[r²SCAN+U] LiCrBO3 (P-1, #2): E_f = -2.31 eV atom⁻¹
[RPA@r²SCAN] D022 TaAl3: E_f = -0.36 eV atom⁻¹ [experiment: formation enthalpy -95.3 kJ/mol (298 K, Knudsen effusion mass spectrometry)]
[TM] PuSb (Fm-3m): E_f = -0.81 eV atom⁻¹ [experiment: formation enthalpy -150 kJ/mol (298 K)]
[N12] Li2ReSe3 (R-3c, #167): E_f = -0.44 eV atom⁻¹
[r2SCAN meta-GGA] SrY2Rh9 (R-3m): E_f = -0.47 eV atom⁻¹
[AM05] MgLuCuP2 (P3m1, #156) (remark: doubtful: it includes the strain energy of another functional's geometry): E_f = -0.86 eV atom⁻¹
[r²SCAN+U] CaLaFe2O6 (P21/m, #11): E_f = -2.53 eV atom⁻¹
[r2SCAN meta-GGA] InBPSb (R3m, #160): E_f = 0.03 eV atom⁻¹
[MS0] CsGaBr4 (Pnma, #62) (remark: doubtful: it includes the strain energy of another functional's geometry): E_f = -1.41 eV atom⁻¹
[SCAN] NaMgF3 (Pnma): E_f = -3.55 eV atom⁻¹ [experiment: formation enthalpy -1716 kJ/mol (298 K)]
[r2SCAN meta-GGA] ordered Zr0.5Ti0.5V2 (I-4m2, #119): E_f = 0.09 eV atom⁻¹
[r2SCAN meta-GGA] MoRh4Pt4 (I4/mmm, #139): E_f = -0.20 eV atom⁻¹